Calculated properties

r2SCAN meta-GGA run on Fe2MnGa (#139) finished: unscreened plasma frequency = 2.48 eV, √⟨v_F²⟩ = 1.82 ×10⁵ m/s, electrical resistivity times electron MFP = 16.6 ×10⁻¹⁶ Ω m², plasma frequency along the direction where it is lowest = 1.98 eV, max. plasma freq. = 2.69 eV, resistivity scaling figure of merit ρλ for the best axis = 13.8 ×10⁻¹⁶ Ω m²
r2SCAN meta-GGA run on La4Ir2F (Fd-3m) finished: total DOS at the Fermi energy calculated with SOC = 0.73 per eV per atom, cohesive energy with SOC = 5.53 eV per atom
r2SCAN+rVV10 run on NpS2Br2 (#12) finished: average atomic basin volume of neptunium from Bader analysis = 18.8 Å³, average atomic basin volume of sulfur from Bader analysis = 27.8 Å³, average atomic basin volume of bromine from Bader analysis = 35.3 Å³
r2SCAN meta-GGA run on V3FeRu (C2/m) finished: minimum vanadium–iron bond distance d_min = 2.51 Å, minimum vanadium–ruthenium bond distance d_min = 2.53 Å, shortest V–V bond length = 2.55 Å
HSE06 hybrid DFT run on RbTaNb2O8 (#1) finished: calculated Eg (direct) = 3.97 eV
r2SCAN meta-GGA run on Sc2Ga2Te (#166) finished: bulk modulus B0 = 76 GPa
HSE06 hybrid DFT run on monoclinic Ga2O3, Pd interstitial (remark: further charges may be stable) finished: E(2+/4+) - E_VBM = 1.16 eV, E_CBM - E(2+/4+) = 3.05 eV, E(+/2+) - E_VBM = 2.08 eV, E_CBM - E(+/2+) = 2.13 eV, E(0/+) - E_VBM = 2.79 eV, E_CBM - E(0/+) = 1.42 eV
TM run on MnCu2Al (#225), on the lattice of MnNi2Al finished: D(E) averaged from about 0.2 eV below to about 0.2 eV above EF = 0.318 states/eV per atom, mean Fermi speed = 7.591 10⁵ m/s, spin polarisation in the vicinity of the Fermi level = 1.82 %, largest local spin magnetic moment μ_spin = 3.314 μB; vs observed: unstrained MnCu2Al (Fm-3m): ordered moment = 3.7 μB (for Mn, 77 K, neutron diffraction)